Calculations on SrPbMnCl6 [P-31c, no. 163] with r2SCAN+U+rVV10 yield a magnetization M of 0.00 Bohr magnetons per atom.
Calculations on C10H6Cl3NO2S [P-1, no. 2] with r2SCAN+rVV10 shifted to the HSE06 gap yield an index of refraction at 33° to the b-axis for a wavelength of 589 nm of 1.67, a 589 nm refractive index along an indicatrix axis inclined at 33° to a of 2.25 and a 589 nm refractive index for polarization 16° off the c-axis of 3.45.
With DFT (r2SCAN), we obtain for KTlRuF6 [I-4m2] a Pugh ratio (K/G) of 2.86, a longitudinal acoustic velocity of 2.53 km/s, a transverse sound velocity of 1.24 km/s, an average acoustic velocity of 1.39 km/s, a characteristic Debye temperature Θ of 162 K and a minimum lattice thermal conductivity κ_min of 0.43 W m-1 K-1.
In experiments on Rh2Te (phase not stated), the band gap is 0 eV (a metal, no gap). Calculations on Rh2Te [P-62m, no. 189] with hybrid DFT (HSE06) yield a calculated E_gap with SO coupling of 0.00 eV.
With hybrid DFT (HSE06), we obtain for the Be_{C}-V_{C} associate in cubic diamond (C) (remark: Be_C–v_C(-3) may not be converged) a pair binding energy (Be_{C}′′ + V_{C}′ → (Be_{C}-V_{C})′′′, energy cost of separating the pair) of 1.19 eV.
Calculations on holes in BaIn2As2 [P2/m] with HSE06+SOC yield a Seebeck coefficient S at T = 300 K and doping concentration 1e+18 cm⁻³ of 391 μV/K, a Seebeck coefficient S at T = 300 K and doping concentration 1e+19 cm⁻³ of 209 μV/K and a Seebeck coefficient S at T = 300 K and doping concentration 1e+20 cm⁻³ of 73 μV/K.
Calculations on Sr2AgZn4Ga3 [P-4m2, no. 115] with DFT (r2SCAN) yield an imaginary part of the interband dielectric function at 3 eV of 9.8 and an imaginary part of the interband dielectric function at 5 eV of 4.7.
With r2SCAN+U, we obtain for LiFeHP2O7 [P-1, no. 2] a magnetization M of 0.00 Bohr magnetons per atom.
With r2SCAN+SOC, we obtain for n-type conduction in SrLaTa2O3N3 [P1, no. 1] a peak thermoelectric power factor per relaxation time at 300 K of 6.8 ×10¹⁰ W/(m K² s), a peak thermoelectric power factor per relaxation time at 600 K of 21 ×10¹⁰ W/(m K² s) and a peak thermoelectric power factor per relaxation time at 900 K of 37 ×10¹⁰ W/(m K² s).
In experiments on In2S3 (I41/amd), the bulk modulus is 63 GPa (powder, high-pressure X-ray diffraction). With DFT (r2SCAN), we obtain for tetragonal In2S3 a compression modulus of 57 GPa.
With DFT (r2SCAN), we obtain for La2MgRh4Si3 [P-4m2, no. 115] a ρ × λ (worst axis) of 23.6 ×10⁻¹⁶ Ω m².
Calculations on SnZrSe3Te [P3m1, no. 156] with rVV10 yield a D(E) averaged from about 0.2 eV below to about 0.2 eV above E_F of 0.146 states/eV per atom, a polycrystalline shear modulus in the Voigt-Reuss-Hill approximation of 17.00 GPa, a Hill-averaged Young's modulus of 43.52 GPa, a second-order elastic constant C11 of 85.92 GPa, a second-order elastic constant C12 of 25.06 GPa and a second-order elastic constant C13 of 15.61 GPa.
With the study of doping limits (r2SCAN, against HSE06's band edges), we obtain for Cu2GeTe2S [Cmc2_1, no. 36] an E_pin(p-type) − E_VBM of -0.56 eV.
Calculations on β-MoB [Cmcm] (-1.6% biaxial strain in the (001) plane) with DFT (r2SCAN) yield a wavenumber of the lowest-lying optical phonon at the Brillouin zone centre (negative if imaginary) of 221.3 1/cm.
With r2SCAN+rVV10, we obtain for Pm-3m NdZn(111) on P-3m1 CaMg2As2(0001) (remark: this method failed a lab check: work of separation) an ideal work of separation of 1.21 J m-2.
With hybrid DFT (HSE06), we obtain for Ag_{i} in a-Si42.86N57.14 (mean over sites) (remark: this method failed its lab check in oxides; a learned potential made the glass; only 1 of 6 sites gave a value) an effective Hubbard correlation energy U of the defect in the +2 charge state of 0.67 eV and an effective Hubbard correlation energy U of the defect in the +1 charge state of 3.28 eV.